DFT results

## spinel ZnGa2O4
B3LYP results
isotropic shear modulus: 87.4 GPa
isotropic Young's modulus: 226 GPa
isotropic Poisson's ratio: 0.294
elastic constant C11: 256 GPa
elastic constant C12: 147 GPa
elastic constant C13: 147 GPa
experimental value: Young's modulus = 227 GPa (polycrystal)

## Fe2P (iron phosphide) [P-62m, hexagonal]
BLYP results
isotropic shear modulus: 75.0 GPa
isotropic Young's modulus: 198 GPa
isotropic Poisson's ratio: 0.321
elastic constant C11: 288 GPa
elastic constant C12: 130 GPa
elastic constant C13: 140 GPa

## hexagonal close-packed Tm
MS2 results
isotropic shear modulus: 33.6 GPa
isotropic Young's modulus: 81.7 GPa
isotropic Poisson's ratio: 0.217
elastic constant C11: 93.4 GPa
elastic constant C12: 26.5 GPa
elastic constant C13: 24.1 GPa
experimental value: shear modulus = 30.4 GPa (hcp, 300 K), Young's modulus = 74 GPa (hexagonal), Poisson's ratio = 0.213 (polycrystal, 295 K), C11 = 92.5 GPa (ultrasonic velocities at room temperature), C12 = 33.5 GPa (ultrasonic velocities at room temperature)

## Na3Li(SO4)2·6H2O [R3c, rhombohedral]
r2SCAN+D4 results
isotropic shear modulus: 16.5 GPa
isotropic Young's modulus: 42.8 GPa
isotropic Poisson's ratio: 0.299
elastic constant C11: 59.3 GPa
elastic constant C12: 24.6 GPa
elastic constant C13: 22.7 GPa

## KAl3(SO4)2(OH)6 [R-3m]
r2SCAN0 results
isotropic shear modulus: 54.0 GPa
isotropic Young's modulus: 127 GPa
isotropic Poisson's ratio: 0.179
elastic constant C11: 200 GPa
elastic constant C12: 51.2 GPa
elastic constant C13: 26.0 GPa

## hcp Hf [P63/mmc]
MS2 results
isotropic shear modulus: 60.6 GPa
isotropic Young's modulus: 155 GPa
isotropic Poisson's ratio: 0.277
elastic constant C11: 196 GPa
elastic constant C12: 72.8 GPa
elastic constant C13: 73.5 GPa
experimental value: shear modulus = 55.8 GPa (hcp), Young's modulus = 141 GPa (hcp), Poisson's ratio = 0.26 (hcp, 298 K), C11 = 181 GPa (hexagonal, single crystal, 298 K), C12 = 77.2 GPa (hcp, single crystal, 298 K, contains 4.1 mass% Zr), C13 = 66 GPa (hcp, single crystal, 173 K, contains 4.1 mass% Zr)

## corundum-type Ti2O3 [R-3c]
r2SCAN results
isotropic shear modulus: 97.3 GPa
isotropic Young's modulus: 256 GPa
isotropic Poisson's ratio: 0.315
elastic constant C11: 358 GPa
elastic constant C12: 158 GPa
elastic constant C44: 112 GPa
experimental value: shear modulus = 93.92 GPa (α-Al2O3 type, 300 K, Hill average of single-crystal constants, ultrasonic pulse), Poisson's ratio = 0.303 (α-Al2O3 type, 300 K, Hill average of single-crystal constants, ultrasonic pulse)

## antifluorite Mg2Pb
vdW-DF2 results
isotropic shear modulus: 16.0 GPa
isotropic Young's modulus: 39.9 GPa
isotropic Poisson's ratio: 0.244
elastic constant C11: 42.3 GPa
elastic constant C12: 17.8 GPa
elastic constant C13: 17.8 GPa
experimental value: shear modulus = 28.3 GPa, Young's modulus = 68.2 GPa, Poisson's ratio = 0.21, C11 = 71.7 GPa, C12 = 22.1 GPa

## thenardite-type Cd2SiO4
r2SCAN+D3 results
isotropic shear modulus: 46.3 GPa
isotropic Young's modulus: 125 GPa
isotropic Poisson's ratio: 0.345
elastic constant C11: 205 GPa
elastic constant C12: 74.1 GPa
elastic constant C13: 139 GPa

## uvarovite (Ca3Cr2Si3O12)
vdW-DF3-opt2 results
isotropic shear modulus: 89.2 GPa
isotropic Young's modulus: 225 GPa
isotropic Poisson's ratio: 0.259
elastic constant C11: 295 GPa
elastic constant C12: 85.2 GPa
elastic constant C13: 85.2 GPa
experimental value: shear modulus = 92 GPa (uvarovite garnet), C11 = 304 GPa (uvarovite, garnet, single crystal, 298 K), C12 = 91 GPa (uvarovite, garnet, single crystal, 298 K)

## α-AlO(OH)
vdW-DF-cx results
isotropic shear modulus: 119 GPa
isotropic Young's modulus: 284 GPa
isotropic Poisson's ratio: 0.197
elastic constant C11: 340 GPa
elastic constant C12: 89.3 GPa
elastic constant C13: 80.3 GPa
experimental value: shear modulus = 117.2 GPa (by Brillouin spectroscopy, on a single crystal)

## kagome-staircase Ni3V2O8
AM05 results
isotropic shear modulus: 65.5 GPa
isotropic Young's modulus: 171 GPa
isotropic Poisson's ratio: 0.303
elastic constant C11: 225 GPa
elastic constant C12: 100 GPa
elastic constant C13: 98.8 GPa